Simulation summary

Task: estimate the rVV10 result for InGaSSe (P6₃mc, hexagonal) (remark: without LO-TO splitting).
Answer: highest phonon wavenumber at q = 0 (without LO–TO splitting) 287 cm⁻¹

Task: estimate the r2SCAN+rVV10 result for 3R-WSe₂ (remark: without LO-TO splitting).
Answer: highest phonon wavenumber at q = 0 (without LO–TO splitting) 308 cm⁻¹
Experimentally, WSe2 (P63/mmc) has a highest zone-centre phonon of 310 cm⁻¹ (resonant Raman scattering).

Task: estimate the HSE06 result for Y₂Ni₂Ga (Immm, orthorhombic) (+1.5% biaxial strain parallel to (001), zero out-of-plane strain) (remark: without LO-TO splitting).
Answer: highest phonon wavenumber at q = 0 (without LO–TO splitting) 181 cm⁻¹

Q: What does HSEsol give for BaRu2Sb2 (I4/mmm) (remark: without LO-TO splitting)?
A: The highest phonon wavenumber at q = 0 (without LO–TO splitting) is 258 cm⁻¹.

Task: estimate the MACE-MPA-0+D3(BJ) (machine-learned potential) result for BaS₂ (Immm, orthorhombic) (remark: without LO-TO splitting).
Answer: highest phonon wavenumber at q = 0 (without LO–TO splitting) 451 cm⁻¹
Measurements on BaS2 (C2/c) find a highest zone-centre phonon of 474 cm⁻¹ (nanostructure, Raman).

Task: estimate the HSE06 result for GaGeP (P3m1, trigonal) (applied [0001]–[112̄0] shear of +3%) (remark: without LO-TO splitting).
Answer: highest phonon wavenumber at q = 0 (without LO–TO splitting) 384 cm⁻¹

Q: What does r2SCAN+rVV10 give for InSbS₃ (Pnma, orthorhombic) (remark: without LO-TO splitting)?
A: The highest phonon wavenumber at q = 0 (without LO–TO splitting) is 323 cm⁻¹.

Task: estimate the r²SCAN result for wurtzite LaN (P6₃mc, hexagonal) (remark: without LO-TO splitting).
Answer: highest phonon wavenumber at q = 0 (without LO–TO splitting) 388 cm⁻¹

Q: What does GGA-PBEsol give for MgHg₅Se₄Te₂ (P3m1, trigonal) ((0001) biaxial strain, ε = +1%) (remark: without LO-TO splitting)?
A: The highest phonon wavenumber at q = 0 (without LO–TO splitting) is 243 cm⁻¹.

Task: estimate the rVV10 result for ZrTiSnS6 (P3m1) (+1% uniaxial strain along [11-20]) (remark: without LO-TO splitting).
Answer: highest phonon wavenumber at q = 0 (without LO–TO splitting) 346 cm⁻¹

Task: estimate the GGA-PBEsol result for KTlSi (P6̄m2, hexagonal) (remark: without LO-TO splitting).
Answer: highest phonon wavenumber at q = 0 (without LO–TO splitting) 272 cm⁻¹

Q: What does HSE06 give for zinc-blende CuO (uniaxial [110] strain of -2.4%) (remark: doubtful: the cells may differ in a second way, such as a distortion that only some of them made, so their differences needn't come from the stated change; without LO-TO splitting)?
A: The highest phonon wavenumber at q = 0 (without LO–TO splitting) is 362 cm⁻¹.
As measured, unstrained CuO (monoclinic (tenorite), C2/c) has a highest zone-centre phonon of 625 cm⁻¹ (powder, 300 K, Raman spectroscopy).

Task: estimate the r²SCAN result for B₆P (R3̄m, rhombohedral) (remark: without LO-TO splitting).
Answer: highest phonon wavenumber at q = 0 (without LO–TO splitting) 1061 cm⁻¹

Task: estimate the r²SCAN result for Mg₂AgInSe₄ (I4̄2m, tetragonal) ((100) biaxial strain, ε = +0.75%) (remark: without LO-TO splitting).
Answer: highest phonon wavenumber at q = 0 (without LO–TO splitting) 278 cm⁻¹

Q: What does PET-MAD-S 1.6+D3(BJ) (machine-learned potential) give for CsRb2Ir3S6 (Cm) (+2% biaxial strain in the (001) plane, other dimensions held) (remark: without LO-TO splitting)?
A: The highest phonon wavenumber at q = 0 (without LO–TO splitting) is 329 cm⁻¹.

Q: What does GGA-PBEsol give for Cu₂InGaO₄ (P2/m, monoclinic) (remark: without LO-TO splitting)?
A: The highest phonon wavenumber at q = 0 (without LO–TO splitting) is 678 cm⁻¹.

Task: estimate the optB88-vdW result for zinc-blende ZnS (remark: without LO-TO splitting).
Answer: highest phonon wavenumber at q = 0 (without LO–TO splitting) 265 cm⁻¹
Experimentally, it has a highest zone-centre phonon of 276.9 cm⁻¹ (inelastic neutron scattering at room temperature).

Task: estimate the r²SCAN result for LiBeP (P4/nmm, tetragonal) (remark: without LO-TO splitting).
Answer: highest phonon wavenumber at q = 0 (without LO–TO splitting) 632 cm⁻¹

Q: What does r²SCAN give for GaTi4N3 (P63/mmc) (remark: without LO-TO splitting)?
A: The highest phonon wavenumber at q = 0 (without LO–TO splitting) is 605 cm⁻¹.

Q: What does HSE06 give for HfZrMoRh (P4mm, tetragonal) (at 6 gigapascals) (remark: without LO-TO splitting)?
A: The highest phonon wavenumber at q = 0 (without LO–TO splitting) is 229 cm⁻¹.

Q: What does PET-OMat-S (machine-learned potential) give for NbMoCN (R3m, rhombohedral) (with the lattice vectors of NbZrCN) (remark: without LO-TO splitting)?
A: The highest phonon wavenumber at q = 0 (without LO–TO splitting) is 605 cm⁻¹.

Task: estimate the EAM (force field) result for WAg (Pm3̄m, cubic) (remark: without LO-TO splitting).
Answer: highest phonon wavenumber at q = 0 (without LO–TO splitting) 193 cm⁻¹

Q: What does r²SCAN give for Li3Ag2AuF6 (C2/m) (remark: without LO-TO splitting)?
A: The highest phonon wavenumber at q = 0 (without LO–TO splitting) is 519 cm⁻¹.

Q: What does GGA-PBEsol give for Ba₂Cd₂As₂O (I4/mmm, tetragonal) (remark: doubtful; without LO-TO splitting)?
A: The highest phonon wavenumber at q = 0 (without LO–TO splitting) is 321 cm⁻¹.